Q: What does PBEsol give for orthorhombic TcSb₂ [Pnnm, No. 58]?
A: The largest local moment is 0.52 μB, the magnetization is 0.12 T, the magnitude of the spin polarisation P at the Fermi energy is 15 % and the lowest energy among non-FM spin configurations, referenced to FM is 14 meV per magnetic atom.

Q: What does r2SCAN give for ThCr2Si2-type LaCo₂Si₂?
A: The largest local moment is 0.77 μB, the magnetization is 0.00 T, the magnitude of the spin polarisation P at the Fermi energy is 0.00 % and the lowest energy among non-FM spin configurations, referenced to FM is -11 meV per magnetic atom.

Task: estimate the r2SCAN result for Sc2TiSi [P4/nmm] (remark: the magnetic order is undecided).
Answer: largest local moment 0.68 μB, magnetization 0.00 T, magnitude of the spin polarisation P at the Fermi energy 0.00 % and lowest energy among non-FM spin configurations, referenced to FM -3 meV per magnetic atom

Q: What does r2SCAN give for tetragonal BaZr₄Si₂ [P4/mmm, No. 123]?
A: The largest local moment is 0.43 μB, the magnetization is 0.00 T, the magnitude of the spin polarisation P at the Fermi energy is 0.00 % and the lowest energy among non-FM spin configurations, referenced to FM is -108 meV per magnetic atom.

Task: estimate the r2SCAN+rVV10 result for monoclinic Ru₃Se₅F₂ [P2₁, No. 4].
Answer: largest local moment 1.73 μB, magnetization 0.00 T and lowest energy among non-FM spin configurations, referenced to FM -29 meV per magnetic atom

Task: estimate the r2SCAN result for Zr5Au3 [P4/mmm] (remark: the magnetic order is undecided).
Answer: largest local moment 0.51 μB, magnetization 0.00 T, magnitude of the spin polarisation P at the Fermi energy 0.00 % and lowest energy among non-FM spin configurations, referenced to FM -4 meV per magnetic atom

Q: What does r2SCAN give for rhombohedral V₃MoO₆ [R3, No. 146]?
A: The largest local moment is 1.49 μB and the magnetization is 0.00 T.

Task: estimate the r2SCAN result for orthorhombic AgNb₂Se₄ [Pnma, No. 62].
Answer: largest local moment 0.30 μB, magnetization 0.00 T, magnitude of the spin polarisation P at the Fermi energy 0.00 % and lowest energy among non-FM spin configurations, referenced to FM -17 meV per magnetic atom

Q: What does r2SCAN give for trigonal Na₄Mn₂Sc₃RhO₁₀ [P3̄m1, No. 164] (remark: the magnetic order is undecided)?
A: The largest local moment is 3.51 μB, the magnetization is 0.36 T, the magnitude of the spin polarisation P at the Fermi energy is 85 % and the lowest energy among non-FM spin configurations, referenced to FM is 0.0 meV per magnetic atom.

Q: What does r2SCAN+U+rVV10 give for GeV2F12 [P21] (remark: the magnetic order is undecided)?
A: The largest local moment is 0.73 μB, the magnetization is 0.13 T and the lowest energy among non-FM spin configurations, referenced to FM is 0.0 meV per magnetic atom.

Q: What does HSE06 give for monoclinic GdY₃Fe₄O₁₂ [Pm, No. 6] (remark: the magnetic order is undecided)?
A: The largest local moment is 6.86 μB, the magnetization is 0.36 T and the lowest energy among non-FM spin configurations, referenced to FM is -154 meV per magnetic atom.

Task: estimate the r2SCAN result for orthorhombic iron tetraboride (remark: the magnetic order is undecided).
Answer: largest local moment 0.13 μB, magnetization 0.06 T, magnitude of the spin polarisation P at the Fermi energy 58 % and lowest energy among non-FM spin configurations, referenced to FM 2 meV per magnetic atom

Q: What does r2SCAN+U give for rhombohedral NiCr₂GeO₆ [R3, No. 146]?
A: The largest local moment is 2.39 μB, the magnetization is 0.24 T and the lowest energy among non-FM spin configurations, referenced to FM is -41 meV per magnetic atom.

Task: estimate the HSE06 result for triclinic KGd₁₁BiCu₃O₂₄ [P1, No. 1] (remark: the magnetic order is undecided).
Answer: largest local moment 6.87 μB, magnetization 0.15 T and lowest energy among non-FM spin configurations, referenced to FM -1.6 meV per magnetic atom

Task: estimate the r2SCAN result for tetragonal Mn₆AlSb [P4/mmm, No. 123].
Answer: largest local moment 4.04 μB, magnetization 0.00 T and magnitude of the spin polarisation P at the Fermi energy 0.00 %

Q: What does r2SCAN+U give for trigonal Fe₂(P₂O₇)Cl₂ [P3̄, No. 147]?
A: The largest local moment is 3.83 μB, the magnetization is 0.00 T and the lowest energy among non-FM spin configurations, referenced to FM is -6 meV per magnetic atom.

Q: What does r2SCAN give for tetragonal Fe₃CuAl₄ [P4/mmm, No. 123]?
A: The largest local moment is 2.19 μB, the magnetization is 0.00 T, the magnitude of the spin polarisation P at the Fermi energy is 0.00 % and the lowest energy among non-FM spin configurations, referenced to FM is -64 meV per magnetic atom.

Task: estimate the r2SCAN result for Cu3HfO5 [P21].
Answer: largest local moment 0.61 μB, magnetization 0.00 T and lowest energy among non-FM spin configurations, referenced to FM -67 meV per magnetic atom

Q: What does r2SCAN give for orthorhombic MnInAl₂ [Cmcm, No. 63] (remark: the magnetic order is undecided)?
A: The largest local moment is 3.40 μB, the magnetization is 0.00 T, the magnitude of the spin polarisation P at the Fermi energy is 0.00 % and the lowest energy among non-FM spin configurations, referenced to FM is -1 meV per magnetic atom.

Task: estimate the HSE06 result for monoclinic Ca₃BeV₁₂O₃₂ [Cm, No. 8] (remark: the magnetic order is undecided).
Answer: largest local moment 0.76 μB, magnetization 0.07 T and lowest energy among non-FM spin configurations, referenced to FM 0.0 meV per magnetic atom

Q: What does r2SCAN+U+rVV10 give for triclinic NiSb₃O₆ [P1̄, No. 2]?
A: The largest local moment is 1.70 μB, the magnetization is 0.00 T and the lowest energy among non-FM spin configurations, referenced to FM is -2 meV per magnetic atom.

Task: estimate the r2SCAN+rVV10 result for orthorhombic CoRhBi [Cmcm, No. 63].
Answer: largest local moment 2.17 μB, magnetization 0.00 T, magnitude of the spin polarisation P at the Fermi energy 0.00 % and lowest energy among non-FM spin configurations, referenced to FM -5 meV per magnetic atom

Task: estimate the r2SCAN result for monoclinic Sc₅HfC₄ [C2/m, No. 12].
Answer: largest local moment 0.09 μB, magnetization 0.08 T and magnitude of the spin polarisation P at the Fermi energy 33 %

Task: estimate the r2SCAN result for cubic Hf₆Zn₆N [Fd3̄m, No. 227] (remark: the magnetic order is undecided).
Answer: largest local moment 0.07 μB, magnetization 0.07 T, magnitude of the spin polarisation P at the Fermi energy 22 % and lowest energy among non-FM spin configurations, referenced to FM 2 meV per magnetic atom

Q: What does r2SCAN+rVV10 give for cubic Sr₃MgO [Pm3̄m, No. 221] (remark: the magnetic order is undecided)?
A: The largest local moment is 0.08 μB, the magnetization is 0.03 T and the magnitude of the spin polarisation P at the Fermi energy is 14 %.

Q: What does PBEsol give for orthorhombic CaCrO₃ [Pnma, No. 62]?
A: The largest local moment is 1.35 μB, the magnetization is 0.00 T, the magnitude of the spin polarisation P at the Fermi energy is 0.00 % and the lowest energy among non-FM spin configurations, referenced to FM is -73 meV per magnetic atom.
In the lab, CaCrO3 (Pnma) shows an ordered moment of 1.2 μB (perovskite, for Cr, quoted experimental value).

Task: estimate the r2SCAN+U+rVV10 result for triclinic NiCr₂ZrO₆ [P1̄, No. 2].
Answer: largest local moment 2.39 μB, magnetization 0.00 T and lowest energy among non-FM spin configurations, referenced to FM -18 meV per magnetic atom

Task: estimate the r2SCAN result for hexagonal Zr₄AlN₂ [P6₃/mmc, No. 194] (remark: the magnetic order is undecided).
Answer: largest local moment 0.07 μB and magnitude of the spin polarisation P at the Fermi energy 30 %

Task: estimate the r2SCAN result for rhombohedral Mg₄Sc₅Ti₃S₁₆ [R3̄m, No. 166] (remark: the magnetic order is undecided).
Answer: largest local moment 0.81 μB, magnetization 0.06 T and lowest energy among non-FM spin configurations, referenced to FM 0.0 meV per magnetic atom

Q: What does r2SCAN give for orthorhombic SrGd₂O₄ [Pnma, No. 62]?
A: The largest local moment is 6.85 μB, the magnetization is 0.00 T and the lowest energy among non-FM spin configurations, referenced to FM is -3 meV per magnetic atom.
In experiments on it, the ordered moment is 6.8 μB (for Gd, 1.6 K, powder neutron diffraction).

Task: estimate the r2SCAN result for monoclinic YCoHfN₃ [C2/m, No. 12] (remark: the magnetic order is undecided).
Answer: largest local moment 0.96 μB, magnetization 0.17 T, magnitude of the spin polarisation P at the Fermi energy 82 % and lowest energy among non-FM spin configurations, referenced to FM 1 meV per magnetic atom

Task: estimate the r2SCAN+U+rVV10 result for MnRuO3(SO4) [C2221].
Answer: largest local moment 3.94 μB, magnetization 0.00 T and lowest energy among non-FM spin configurations, referenced to FM -89 meV per magnetic atom